First-principles data

MgInO(BO3) warwickite by HSE06 hybrid DFT -> calculated E_gap 4.50 eV
tetragonal Sr3TiVO7 (I4mm) by r²SCAN+U -> calculated E_gap 0.70 eV
orthorhombic Ni2Si (Pnma) by HSE06 hybrid DFT -> calculated E_gap 0.00 eV [expt.: band gap = 0 eV (metallic, no gap)]
orthorhombic Mg2ZnTeO6 (Pna2_1) by HSE06 hybrid DFT -> calculated E_gap 4.32 eV
trigonal TiNb3CN3 (P3m1), -1.2% uniaxial strain along [11-20] by MS2 -> calculated E_gap 0.00 eV
orthorhombic Ba2Ta2O7 (Cmcm) by r²SCANh -> calculated E_gap 4.30 eV
orthorhombic MgZn2O3 (Imm2) by HSE06 hybrid DFT -> calculated E_gap 3.19 eV [expt.: MgZn2O3 (alloy, P63mc): band gap = 3.99 eV (film, optical transmission)]
LiNbO3-type MgTiO3 (R3c) by HSE06 hybrid DFT -> calculated E_gap 5.18 eV [expt.: MgTiO3 (R-3): band gap = 3.7 eV (298 K)]
hexagonal BaZnGa (P6_3/mmc) by HSEsol -> calculated E_gap 0.00 eV
orthorhombic YSc2InN4 (Pmmm) by LAK -> calculated E_gap 1.27 eV
SrLaAg2Pb2 (P-3m1) by r2SCAN meta-GGA -> calculated E_gap 0.00 eV
tetragonal AlB4N5 (I-4m2), -1.5% biaxial strain in the (001) plane by GFN1-xTB (tight binding) -> calculated E_gap 1.97 eV
trigonal RbAgNiCl6 (P312) by HSE06 hybrid DFT -> calculated E_gap 1.40 eV
orthorhombic In3GaAl2As6 (Pmm2), on the lattice of In3GaAl2Sb6 by SOGGA11-X -> calculated E_gap 0.57 eV
monoclinic HfZrPtTe6 (Cm) by SCAN+rVV10 (remark: doubtful: the gap is so narrow that the bands may be crossed or inverted) -> calculated E_gap 0.13 eV
monoclinic InSeS (C2/m) by HSE06+D3 -> calculated E_gap 1.37 eV